δ-NbNi₃ ((010) in-plane biaxial strain of -1.6%) was studied in GGA-PBEsol, where its volume equals 12 Å³ per atom. Measurements on unstrained NbNi3 (Pmmn) find a volume of 12.44 Å³/atom (diffraction). Within r2SCAN+rVV10, In₃ThCl₇ (space group #8) is found to have a volume of 31 Å³ per atom. Within HSE, Hg2Cd5S4Se3 (space group R3m) is found to have a volume of 27 Å³ per atom. Cu₃Ga₂Al (space group #123) was studied in HSE, where its volume equals 14 Å³ per atom. Tc₆NiSn (space group #187) was studied in GGA-PBEsol, where its volume equals 14 Å³ per atom. Within PET-OMat-S (machine-learned potential), Li₂LaNi (space group #63) (remark: doubtful: it relaxed to a cell whose proportions differ from the given one's by over 8%) is found to have a volume of 20 Å³ per atom. Within HSE06+D3, Zr₂PtS₆ (space group #164) is found to have a volume of 22 Å³ per atom. V₂Ni (space group #140) was studied in PET-OMat-S (machine-learned potential), where its volume equals 13 Å³ per atom. Within r²SCAN, Ba₂Pt₄InSn₃ (space group #115) is found to have a volume of 24 Å³ per atom. Within r²SCAN, Cd₃O₂S (space group #9) is found to have a volume of 19 Å³ per atom. Within r²SCAN, NiPt₆Zn (space group #123) is found to have a volume of 15 Å³ per atom. Within r²SCAN, Hf2VCrC3 (space group Cm) is found to have a volume of 12 Å³ per atom. NdCrTeO6 (space group P-31c) was studied in r2SCAN+U, where its volume equals 13 Å³ per atom. Within GGA-PBEsol, GaAl₃Sb₃As (space group #160) is found to have a volume of 27 Å³ per atom. Within OFR2, TiV₂Mo (space group #225) is found to have a volume of 14 Å³ per atom. TaNb₃V₆Al₂ (space group #160) was studied in r²SCAN, where its volume equals 15 Å³ per atom.